Simulation summary

r2SCAN run on orthorhombic B2CaIr2 [Fddd] finished: resistivity times mean free path along worst axis = 65.4 ×10⁻¹⁶ Ω m²
LDA run on MnVFeSi [F-43m], 1 + 1 superlattice (remark: not the ground state) finished: formation energy = -0.29 eV per atom
r2SCAN+rVV10, harmonic run on tetragonal OSTi [I4/m] finished: lowest optical phonon at Γ (negative if imaginary) by r2SCAN = 84 cm⁻¹, highest phonon at Γ without the LO shift by r2SCAN = 636 cm⁻¹, lowest phonon among the waves that double the cell (negative if imaginary) by r2SCAN = 45 cm⁻¹, most imaginary phonon (negative, or 0 if there is none) by r2SCAN = 0 cm⁻¹, top of the phonon spectrum by r2SCAN = 647 cm⁻¹, mean phonon frequency by r2SCAN = 302 cm⁻¹
SevenNet-l3i5+D3(BJ) (machine-learned potential) run on cubic C4H12Br4FeP [F-43m], +2% biaxial strain in (001), no Poisson relaxation finished: lowest optical phonon at the zone centre (negative if imaginary) = 36.24 cm⁻¹
r2SCAN+rVV10 run on monoclinic C8H14O6 [P21] finished: distance to the next valence band = 0.03 eV
HSE06 run on As4Te5Se [Cm] finished: theoretical band gap = 0.54 eV
r2SCAN run on Hf4Mn [I4/m], neutral C interstitial, 25-atom cell finished: density of states within about 0.4 eV of the Fermi level = 0.824 states/eV per atom
r2SCAN + spin-orbit coupling run on hexagonal H3O3Pr [P63/m], p-type transport finished: Seebeck coefficient at 900 K (doping 1e+18 per cm³) = 719 μV/K, Seebeck coefficient at 900 K (doping 1e+19 per cm³) = 521 μV/K, Seebeck coefficient at 900 K (doping 1e+20 per cm³) = 327 μV/K, Seebeck coefficient at 900 K (doping 1e+21 per cm³) = 157 μV/K
HSE06+D3 run on monoclinic AgAuCl4 [C2/m], +4.5% axial strain in the [001] direction finished: lattice constant a = 7.375 Å, lattice constant b = 6.878 Å, lattice constant c = 7.859 Å, density = 4.351 g/cm³, mean distance to the nearest neighbour = 2.342 Å, shortest distance from Ag to its first shell of neighbours = 2.628 Å
r2SCAN+rVV10 run on trigonal PtSTe [P3m1] finished: wavelength (dip in reflectance) = 720 nm, reflectance (dip in reflectance) = 53 %
r2SCAN+rVV10 shifted to the HSE06 gap run on BaSrSb2 [P-62m] finished: theoretical onset above band gap = 0.98 eV, onset of direct absorption at 10 per μm = 2.07 eV, efficiency of an ideal solar cell 0.5 μm thick by direct absorption = 8.4 %
r2SCAN run on hexagonal AlB8Nb2Ta [P6/mmm] finished: resistivity times mean free path along worst axis = 17.3 ×10⁻¹⁶ Ω m²
r2SCAN run on trigonal CeCoIrO6 [P312] finished: formation energy = -1.84 eV per atom
r2SCAN+rVV10 run on trigonal BaCu2S4Sn [P3121] finished: formation energy = -0.97 eV per atom
HSE06 run on HgGa2Te2 [P-6m2] finished: theoretical band gap = 1.00 eV
r2SCAN+rVV10 run on orthorhombic Cl5In2MgRb [Immm] finished: electron density of states mass = 2.0 m_e, effective density of conduction states at 300 K = 6.9e+19 per cm³, distance to the next conduction band = 0.18 eV, hole mass = 1.0 m_e, hole density of states mass = 2.4 m_e, effective density of valence states at 300 K = 9.5e+19 per cm³
PBEsol run on orthorhombic CdPPbSb [I212121], fixed CdPbAsSb cell finished: density of states within about 0.2 eV of the Fermi level = 0.137 states/eV per atom
PET-MAD-S 1.6 (machine-learned potential) run on tetragonal CoPdZn6 [P4/mmm], at 10 gigapascals finished: volume = 12.2 Å³ per atom
r2SCAN run on tetragonal FeIr [P4/nmm] finished: shear modulus = 118 GPa, Young's modulus = 304 GPa
r2SCAN run on triclinic AuGd3O6 [P-1] finished: theoretical band gap = 2.23 eV
DD-r2SCANH run on chalcopyrite AgInTe2, Rh-on-Ag substitution, 1 out of 10 (remark: doubtful) finished: theoretical widest gap near the Fermi level = 0.402 eV; vs experiment: undoped AgInTe2 (I-42d): band gap 0.96 eV
r2SCAN run on orthorhombic BaIn4Rh2Sr [Amm2] finished: field gradient Vzz (Ba) = 5.71 ×10²¹ V/m², field gradient's asymmetry (Ba) = 0.41, quadrupole coupling size (Ba) = 32.6 MHz, highest NQR line (Ba) = 16.8 MHz, field gradient Vzz (Sr) = -5.98 ×10²¹ V/m², field gradient's asymmetry (Sr) = 0.96
r2SCAN+rVV10 run on tetragonal La4NiSb5 [P-4m2] finished: magnetic moment = 0.00 μB per atom
r2SCAN run on cubic InRu4Sb12 [Im-3] finished: formation energy = -0.16 eV per atom
HSE06 run on monoclinic F8Na3Ta [C2/c], biaxial ε∥ = -1%, (100) plane finished: theoretical band gap = 7.15 eV
r2SCAN+rVV10 run on ZrN(100) on a Ni3P(110) substrate finished: work of separation = 2.66 J/m², shortest distance across = 2.01 Å, contact potential = -2.79 eV
r2SCAN+rVV10 run on monoclinic AgPdSb6 [C2/m] finished: states at Fermi level with spin-orbit coupling = 0.45 per eV per atom
r2SCAN + spin-orbit coupling run on rhombohedral Cu3NbSSe3 [R3m] finished: undoped Seebeck coefficient (a, 900 K) = 48 μV/K, undoped Seebeck coefficient (c, 900 K) = 146 μV/K
r2SCAN run on cubic Ba2LaO6Rh [Fm-3m] finished: states at the Fermi level = 0.38 per eV per atom
r2SCAN+U run on orthorhombic Fe6O13Sr4 [Iba2] finished: formation energy = -2.23 eV per atom
r2SCAN run on 3C-SiC(110) contacted by Au finished: interface energy = 1.77 J/m²
r2SCAN+U and PBEsol+U run on tetragonal CaCoN [P4/mmm] finished: static dielectric constant = 20.4